Simulation summary

- cobalt hafnium silicide Co2HfSi2 [I4/mmm], external pressure of 2 GPa: PBEsol lowest zone-centre optic mode frequency (negative when imaginary) 146.2 1/cm, linear CTE α_avg (300 K) 7.220 ppm/°C, Grüneisen parameter at 300 K 1.685, heat capacity C_p at 300 K 108.25 J/(mol K), absolute entropy at 298.15 K 120.25 J/(mol K)
- barium aluminum telluride BaAl2Te4 [I422]: PET-OMAD-S (machine-learned potential) lowest zone-centre optic mode frequency (negative when imaginary) 26.23 1/cm, linear CTE α_avg (300 K) 18.96 ppm/°C, basal-plane linear expansion coefficient α_⊥ at 300 K 24.47 ppm/°C, linear thermal expansion coefficient parallel to the c axis at 300 K 7.935 ppm/°C, Grüneisen parameter at 300 K 1.154, heat capacity C_p at 300 K 168.70 J/(mol K)
- Y2PtCu intermetallic [Fm-3m]: PET-OMAD-S (machine-learned potential) lowest zone-centre optic mode frequency (negative when imaginary) 72.29 1/cm, linear CTE α_avg (300 K) 12.16 ppm/°C, Grüneisen parameter at 300 K 1.807, heat capacity C_p at 300 K 99.04 J/(mol K), absolute entropy at 298.15 K 172.72 J/(mol K)
- CdCu2SiS4 [I-42m]: PBEsol lowest zone-centre optic mode frequency (negative when imaginary) 58.40 1/cm, linear CTE α_avg (300 K) 7.019 ppm/°C, Grüneisen parameter at 300 K 0.911, heat capacity C_p at 300 K 177.36 J/(mol K), absolute entropy at 298.15 K 240.24 J/(mol K)
- hafnium zirconium carbide HfZr3C [Pm-3m]: r2SCAN lowest zone-centre optic mode frequency (negative when imaginary) 128.9 1/cm, linear CTE α_avg (300 K) 5.288 ppm/°C, Grüneisen parameter at 300 K 1.083, heat capacity C_p at 300 K 116.50 J/(mol K), absolute entropy at 298.15 K 165.35 J/(mol K)
- NbTiCN [P4/mmm]: PBEsol lowest zone-centre optic mode frequency (negative when imaginary) 235.4 1/cm, linear CTE α_avg (300 K) 6.162 ppm/°C, basal-plane linear expansion coefficient α_⊥ at 300 K 6.032 ppm/°C, linear thermal expansion coefficient parallel to the c axis at 300 K 6.424 ppm/°C, Grüneisen parameter at 300 K 1.879, heat capacity C_p at 300 K 75.36 J/(mol K)
- HfSi2GeO8 [Cmmm]: PBEsol lowest zone-centre optic mode frequency (negative when imaginary) 82.89 1/cm, ε_∞ (isotropic average) 4.171, linear CTE α_avg (300 K) 4.201 ppm/°C, Grüneisen parameter at 300 K 1.067, heat capacity C_p at 300 K 203.3 J/(mol K), absolute entropy at 298.15 K 165.2 J/(mol K)
- MoB3 [R-3m]: r2SCAN lowest zone-centre optic mode frequency (negative when imaginary) 246.9 1/cm, linear CTE α_avg (300 K) 4.000 ppm/°C, Grüneisen parameter at 300 K 1.255, heat capacity C_p at 300 K 58.72 J/(mol K), absolute entropy at 298.15 K 41.36 J/(mol K)
- InNiSn [F-43m]: r2SCAN lowest zone-centre optic mode frequency (negative when imaginary) 140.1 1/cm, linear CTE α_avg (300 K) 14.02 ppm/°C, Grüneisen parameter at 300 K 1.970, heat capacity C_p at 300 K 74.61 J/(mol K), absolute entropy at 298.15 K 114.57 J/(mol K)
- platinum diphosphide (PtP2) [C2/c]: PBEsol lowest zone-centre optic mode frequency (negative when imaginary) 104.2 1/cm, linear CTE α_avg (300 K) 4.934 ppm/°C, Grüneisen parameter at 300 K 0.857, heat capacity C_p at 300 K 62.58 J/(mol K), absolute entropy at 298.15 K 70.68 J/(mol K)
- CuAl5 intermetallic [C2/m]: PBEsol lowest zone-centre optic mode frequency (negative when imaginary) 100.7 1/cm, linear CTE α_avg (300 K) 19.90 ppm/°C, Grüneisen parameter at 300 K 2.244, heat capacity C_p at 300 K 143.88 J/(mol K), absolute entropy at 298.15 K 176.64 J/(mol K)
- In3NP2 [Imm2]: PBEsol lowest zone-centre optic mode frequency (negative when imaginary) 62.53 1/cm, linear CTE α_avg (300 K) 4.655 ppm/°C, Grüneisen parameter at 300 K 0.679, heat capacity C_p at 300 K 131.40 J/(mol K), absolute entropy at 298.15 K 178.02 J/(mol K)
- SnMgPAs [I2_12_12_1]: r2SCAN lowest zone-centre optic mode frequency (negative when imaginary) 79.18 1/cm, linear CTE α_avg (300 K) 4.315 ppm/°C, Grüneisen parameter at 300 K 0.525, heat capacity C_p at 300 K 90.96 J/(mol K), absolute entropy at 298.15 K 124.52 J/(mol K)
- BVO4 [I4_1/amd]: r2SCAN lowest zone-centre optic mode frequency (negative when imaginary) 148.7 1/cm, linear CTE α_avg (300 K) 3.987 ppm/°C, basal-plane linear expansion coefficient α_⊥ at 300 K 4.314 ppm/°C, linear thermal expansion coefficient parallel to the c axis at 300 K 3.335 ppm/°C, Grüneisen parameter at 300 K 1.073, heat capacity C_p at 300 K 88.26 J/(mol K)
- indium aluminum arsenide InAl2As3 [I-4m2]: PET-OMAD-S (machine-learned potential) lowest zone-centre optic mode frequency (negative when imaginary) 57.10 1/cm, linear CTE α_avg (300 K) 4.048 ppm/°C, Grüneisen parameter at 300 K 0.493, heat capacity C_p at 300 K 136.86 J/(mol K), absolute entropy at 298.15 K 192.90 J/(mol K)
- LaAgOS [P4/nmm]: PET-OMAD-S (machine-learned potential) lowest zone-centre optic mode frequency (negative when imaginary) 54.06 1/cm, linear CTE α_avg (300 K) 4.864 ppm/°C, Grüneisen parameter at 300 K 0.553, heat capacity C_p at 300 K 92.52 J/(mol K), absolute entropy at 298.15 K 140.64 J/(mol K)
- calcium zirconium nitride CaZrN2 [R-3m]: r2SCAN lowest zone-centre optic mode frequency (negative when imaginary) 132.6 1/cm, linear CTE α_avg (300 K) 8.776 ppm/°C, basal-plane linear expansion coefficient α_⊥ at 300 K 8.823 ppm/°C, linear thermal expansion coefficient parallel to the c axis at 300 K 8.682 ppm/°C, Grüneisen parameter at 300 K 1.871, heat capacity C_p at 300 K 80.16 J/(mol K)
- m-hafnium(IV) oxide (HfO2): PBEsol lowest zone-centre optic mode frequency (negative when imaginary) 118.3 1/cm, linear CTE α_avg (300 K) 5.440 ppm/°C, Grüneisen parameter at 300 K 1.136, heat capacity C_p at 300 K 56.70 J/(mol K), absolute entropy at 298.15 K 54.93 J/(mol K); vs experimental value: linear thermal expansion coefficient = 6.45 10⁻⁶/K (monoclinic, 298 to 1973 K), heat capacity = 60.3 J/(mol K) (298.15 K, evaluated compilation), standard entropy = 59.4 J/(mol K) (monoclinic, 298 K)
- barium monosulfide (BaS) [P6_3/mmc]: PET-OMAD-S (machine-learned potential) lowest zone-centre optic mode frequency (negative when imaginary) 78.07 1/cm, linear CTE α_avg (300 K) 18.21 ppm/°C, basal-plane linear expansion coefficient α_⊥ at 300 K 19.13 ppm/°C, linear thermal expansion coefficient parallel to the c axis at 300 K 16.37 ppm/°C, Grüneisen parameter at 300 K 1.773, heat capacity C_p at 300 K 49.48 J/(mol K); vs experimental value: BaS (Fm-3m): heat capacity = 11.8 cal/(mol K) (293 K); BaS (cubic, Fm-3m): linear thermal expansion coefficient = 12 10⁻⁶/K (298 to 1273 K)
- CdBeSi2As4 [I-4]: PBEsol lowest zone-centre optic mode frequency (negative when imaginary) 70.67 1/cm, linear CTE α_avg (300 K) 5.120 ppm/°C, Grüneisen parameter at 300 K 0.663, heat capacity C_p at 300 K 174.96 J/(mol K), absolute entropy at 298.15 K 226.16 J/(mol K)
- tetragonal platinous oxide (PtO): PET-OMAD-S (machine-learned potential) lowest zone-centre optic mode frequency (negative when imaginary) 139.6 1/cm, linear CTE α_avg (300 K) 5.379 ppm/°C, basal-plane linear expansion coefficient α_⊥ at 300 K 6.219 ppm/°C, linear thermal expansion coefficient parallel to the c axis at 300 K 3.699 ppm/°C, Grüneisen parameter at 300 K 1.225, heat capacity C_p at 300 K 38.30 J/(mol K)
- Cr3Si-type Nb3Sb, external pressure of 2 GPa: PET-OMAD-S (machine-learned potential) lowest zone-centre optic mode frequency (negative when imaginary) 110.2 1/cm, linear CTE α_avg (300 K) 7.830 ppm/°C, Grüneisen parameter at 300 K 1.856, heat capacity C_p at 300 K 95.72 J/(mol K), absolute entropy at 298.15 K 129.64 J/(mol K); vs experimental value: Nb0.75Sb0.25 (alloy, Pm-3n) at ambient pressure: heat capacity = 24.45 J/(mol K) (300 K, heat-pulse calorimetry)
- LaTeF [P-6m2]: r2SCAN lowest zone-centre optic mode frequency (negative when imaginary) 112.5 1/cm, linear CTE α_avg (300 K) 12.99 ppm/°C, basal-plane linear expansion coefficient α_⊥ at 300 K 14.08 ppm/°C, linear thermal expansion coefficient parallel to the c axis at 300 K 10.83 ppm/°C, Grüneisen parameter at 300 K 1.768, heat capacity C_p at 300 K 72.45 J/(mol K)
- BeMgSi2As4 [I-4]: r2SCAN lowest zone-centre optic mode frequency (negative when imaginary) 99.37 1/cm, linear CTE α_avg (300 K) 5.137 ppm/°C, Grüneisen parameter at 300 K 0.679, heat capacity C_p at 300 K 172.08 J/(mol K), absolute entropy at 298.15 K 202.56 J/(mol K)
- gallium indium aluminum nitride GaIn2AlN4 [I-4]: PET-OMAD-S (machine-learned potential) lowest zone-centre optic mode frequency (negative when imaginary) 127.9 1/cm, linear CTE α_avg (300 K) 3.681 ppm/°C, Grüneisen parameter at 300 K 0.751, heat capacity C_p at 300 K 146.40 J/(mol K), absolute entropy at 298.15 K 146.88 J/(mol K)
- SrCuP [P-6m2]: PBEsol lowest zone-centre optic mode frequency (negative when imaginary) 131.1 1/cm, linear CTE α_avg (300 K) 13.16 ppm/°C, basal-plane linear expansion coefficient α_⊥ at 300 K 11.69 ppm/°C, linear thermal expansion coefficient parallel to the c axis at 300 K 16.10 ppm/°C, Grüneisen parameter at 300 K 1.475, heat capacity C_p at 300 K 71.85 J/(mol K)
- BSi2Bi [I-42d]: PET-OMAD-S (machine-learned potential) lowest zone-centre optic mode frequency (negative when imaginary) 77.07 1/cm, linear CTE α_avg (300 K) 8.225 ppm/°C, Grüneisen parameter at 300 K 1.232, heat capacity C_p at 300 K 81.00 J/(mol K), absolute entropy at 298.15 K 99.80 J/(mol K)
- Ga5P4As [Imm2]: PET-OMAD-S (machine-learned potential) lowest zone-centre optic mode frequency (negative when imaginary) 68.53 1/cm, linear CTE α_avg (300 K) 4.705 ppm/°C, Grüneisen parameter at 300 K 0.593, heat capacity C_p at 300 K 222.8 J/(mol K), absolute entropy at 298.15 K 286.1 J/(mol K)
- aluminium arsenide (AlAs) [P4_2/mnm]: PBEsol lowest zone-centre optic mode frequency (negative when imaginary) 27.03 1/cm, linear CTE α_avg (300 K) 3.035 ppm/°C, Grüneisen parameter at 300 K 0.386, heat capacity C_p at 300 K 44.36 J/(mol K), absolute entropy at 298.15 K 56.88 J/(mol K); vs experimental value: AlAs (F-43m): linear thermal expansion coefficient = 5.2 10⁻⁶/K (300 K), Grüneisen parameter = 0.66 (high-temperature value, thermal expansion), heat capacity = 43.2 J/(mol K) (300 K, handbook value), standard entropy = 60.25 J/(mol K) (298.15 K)
- SnSi5C6 [C222]: PET-OMAD-S (machine-learned potential) lowest zone-centre optic mode frequency (negative when imaginary) 186.0 1/cm, linear CTE α_avg (300 K) 2.603 ppm/°C, Grüneisen parameter at 300 K 0.713, heat capacity C_p at 300 K 176.0 J/(mol K), absolute entropy at 298.15 K 126.4 J/(mol K)
- CSi3 [P-3m1]: PBEsol lowest zone-centre optic mode frequency (negative when imaginary) 90.80 1/cm, linear CTE α_avg (300 K) -2.387 ppm/°C, Grüneisen parameter at 300 K -0.344, heat capacity C_p at 300 K 73.72 J/(mol K), absolute entropy at 298.15 K 75.04 J/(mol K)
- Ga4PAs2Sb [I-4]: PBEsol lowest zone-centre optic mode frequency (negative when imaginary) 70.10 1/cm, linear CTE α_avg (300 K) 5.691 ppm/°C, Grüneisen parameter at 300 K 0.699, heat capacity C_p at 300 K 185.44 J/(mol K), absolute entropy at 298.15 K 262.48 J/(mol K)